DFT results

| crystal | space group | case | expt. | method | remark | result |
|---|---|---|---|---|---|---|
| triclinic RhSi₃P₂ | P1, triclinic | - | - | DFT (r2SCAN) | - | maximum longitudinal piezoelectric stress coefficient 0.13 C/m2; largest longitudinal piezoelectric charge coefficient 0.7 pC/N; max. shear d coefficient 1.3 pC/N; absolute value of the hydrostatic piezoelectric charge coefficient 0.4 pC/N; max. longitudinal piezo voltage constant g 4.3 mV m/N; max. thickness-mode k² 0.0 % |
| α-copper(II) iodate | - | - | - | DFT (r2SCAN) | without LO-TO splitting | maximum zone-center phonon frequency (no LO-TO splitting) 794 1/cm |
| monoclinic SnCdLi₂S₃Se | Cm, monoclinic | - | - | PET-MAD-S 1.6 (machine-learned potential) | - | wavenumber of the lowest-lying optical phonon at the Brillouin zone centre (negative if imaginary) 70.88 1/cm |
| triclinic C₁₀H₁₄Cl₂N₂O₂Pd | P1̄, triclinic | - | volume = 10.89 Å³/atom (296 K, diffraction) | r2SCAN+rVV10 | - | cell volume per atom 10.1 Å³/atom |
| CaSnO₃–PbTiO₃ heterointerface on La₀.₅Y₀.₅ScO₃(001) | - | - | - | a dielectric-dependent hybrid + spin-orbit coupling | this method failed a lab check: barrier for electrons | conduction band offset (PbTiO₃ relative to CaSnO₃) -0.545 eV |
| trigonal ordered WSe₁.₅S₀.₅ (101̄3) surface | P3m1, trigonal | - | - | r2SCAN+rVV10 | may be polar | surface energy per unit area 1.23 J/m² |
| enargite-type copper thiophosphate | - | Mg_Cu, 2a site at (0, 0.15, 0) | - | r2SCAN with HSE06 band edges | - | ZPL (h⁺ capture at q = -1) 1.77 eV; Franck–Condon shift for hole capture at charge -1 0.45 eV; mean phonon energy of the q → q + 1 hole-capture transition with q = -1 31 meV; lower-bound Huang-Rhys factor for capture of a hole by the defect with charge -1 14.7; emission peak energy for radiative hole capture in charge state -1 1.32 eV |
| monoclinic Ir₅Co | C2/m, monoclinic | - | - | DFT (r2SCAN) | - | principal EFG component Vzz at the Co site 2.12 ×10²¹ V/m²; magnitude of CQ(Co) 21.6 MHz; position of the highest-frequency peak in the cobalt NQR spectrum 4.62 MHz |
| Mg2PbN | R-3m | (01-12) surface | - | DFT (r2SCAN) | - | workfunction 4.00 eV |
| rhombohedral V₉Nb₂Zr | R3̄m, rhombohedral | - | - | DFT (r2SCAN) | - | mean Bader charge on zirconium atoms 1.46 e; mean Bader charge on niobium atoms 0.35 e; mean Bader charge on vanadium atoms -0.24 e |
| rhombohedral IrSrBa₃O₆ | R3̄c, rhombohedral | - | - | DFT (r2SCAN) | - | conduction-band effective mass 5.10 m0 |
| monoclinic Pd₂F₅ | C2/c, monoclinic | - | - | PET-OMat-S (machine-learned potential) | - | compression modulus 48 GPa |
| phenacite-type germanium nitride | - | Ge_N, 6h site at (0.33, 0.3, 0.25), in equilibrium with the host's decomposition products | - | r2SCAN with HSE06 band edges | further charges may be stable | defect formation energy of the +1 charge state for EF at the valence band edge 3.57 eV; defect formation energy of the 0 charge state for EF at the valence band edge 4.70 eV |
| orthorhombic Nb₂B₃ | Cmcm, orthorhombic | Zn as a dilute alloying solute | - | DFT (r2SCAN) | it replaces Nb | heat of solution ΔH_sol at the solubility limit 1.56 eV; volume difference relative to the pure host -1.9 Å³ per solute atom |
| HfZrCo | Fmmm | - | - | DFT (r2SCAN) | - | Neel temperature 182 K; mean-field transition temperature TMF 227 K; magnon bandwidth 238 meV; maximum magnon velocity 77 km/s |
| trigonal MnN₂Se₂ | P3̄m1, trigonal | - | - | DFT-PBEsol | - | density of states within about 0.2 eV of the Fermi energy 0.235 states/eV per atom; DOS spin polarization near EF -49.72 %; maximum spin magnetic moment on a single atom 2.960 μ_B |
| rhombohedral TlAgC₂O₆ | R3̄, rhombohedral | - | - | DFT (r2SCAN) | - | energy spacing of the two uppermost valence bands 0.00 eV |
| wolframite-type scandium tantalate | - | Ta_Sc | - | hybrid DFT (HSE06) | further charges may be stable | ZPL (h⁺ capture at q = +1) 4.56 eV; Franck–Condon shift for hole capture at charge +1 0.89 eV; mean phonon energy of the q → q + 1 hole-capture transition with q = +1 91 meV; lower-bound Huang-Rhys factor for capture of a hole by the defect with charge +1 9.8; classical activation energy for non-radiative capture of a hole by the defect with charge +1 3.78 eV; emission peak energy for radiative hole capture in charge state +1 3.67 eV |
| orthorhombic Co₃Cr | Pmmn, orthorhombic | - | - | DFT (r2SCAN) | - | spectral width of the hyperbolic regime 0.00 eV; mean imaginary dielectric constant ε₂ due to interband transitions at wavelengths of 800 to 2500 nm 49 |
| triclinic C₁₈H₂₈Cl₄N₄O₁₀S₂Zn | P1̄, triclinic | - | - | r2SCAN+rVV10 | - | principal EFG component Vzz at the Zn site 3.11 ×10²¹ V/m²; EFG asymmetry parameter η at the Zn site 0.88; magnitude of CQ(Zn) 9.16 MHz; position of the highest-frequency peak in the zinc NQR spectrum 2.47 MHz; principal EFG component Vzz at the S site 2.90 ×10²¹ V/m²; EFG asymmetry parameter η at the S site 0.87 |
| C | Fd-3m | holes | - | HSE06 + spin-orbit coupling | - | peak thermoelectric power factor per relaxation time at 300 K 13 ×10¹⁰ W/(m K² s); peak thermoelectric power factor per relaxation time at 600 K 37 ×10¹⁰ W/(m K² s); peak thermoelectric power factor per relaxation time at 900 K 66 ×10¹⁰ W/(m K² s) |
| Mn2Se2S | R-3m | - | - | hybrid DFT (HSE06) | - | calculated band gap in one spin channel 2.11 eV |
| CaAs2O6 | P-31m | - | - | DFT (r2SCAN) | - | volumetric mass density 4.59 g/cm3; energy relative to competing phases -73 meV atom⁻¹; cohesion energy 4.70 eV/atom |
| SrSbSe2F | P4/nmm | electrons | - | HSE06 + spin-orbit coupling | - | absolute Seebeck coefficient S(T = 600 K) at doping level N = 1e+19 cm⁻³ -43 uV/K; absolute Seebeck coefficient S(T = 600 K) at doping level N = 1e+20 cm⁻³ -110 uV/K; absolute Seebeck coefficient S(T = 600 K) at doping level N = 1e+21 cm⁻³ -85 uV/K |
| orthorhombic B₄NP₂As | Pmm2, orthorhombic | - | - | DFT-PBEsol | - | wavenumber of the lowest-lying optical phonon at the Brillouin zone centre (negative if imaginary) 142.1 1/cm |
| monoclinic FeSeO₃F | P2₁/c, monoclinic | - | - | r2SCAN+U | - | cv at 298 K 0.570 J/g·K |
| triclinic ordered Hf₀.₂₅Zr₀.₇₅O₂ | P1, triclinic | V_O, 1a site at (0.34, 0.36, 0.4) | - | r2SCAN with HSE06 band edges | further charges may be stable | emission FWHM at 300 K for hole capture in charge state +1 0.60 eV |
| monoclinic MnNiO₂F₂ | P2/c, monoclinic | - | - | r2SCAN+U and HSE06 | - | εs 8.8 |
| monoclinic Cu₂Ba₃Cs₂Sb₂S₁₀ | C2/m, monoclinic | - | - | r2SCAN+rVV10 | - | C46 -2.8 GPa |
| wurtz-stannite SnCdLi₂S₄ | - | - | band gap = 3.26 eV (powder, diffuse reflectance) | r2SCAN+rVV10 | - | calculated band gap 2.46 eV |
| orthorhombic magnesium zirconate | Pnma, orthorhombic | - | - | DFT (r2SCAN) | - | principal EFG component Vzz at the Mg site -1.67 ×10²¹ V/m²; EFG asymmetry parameter η at the Mg site 0.21; magnitude of CQ(Mg) 8.02 MHz; position of the highest-frequency peak in the magnesium NQR spectrum 2.38 MHz; principal EFG component Vzz at the Zr site 7.93 ×10²¹ V/m²; EFG asymmetry parameter η at the Zr site 0.24 |
| orthorhombic Ni₆WSb | Pmm2, orthorhombic | - | - | DFT (r2SCAN) | - | C44 79.8 GPa; C55 64.7 GPa; C66 57.6 GPa |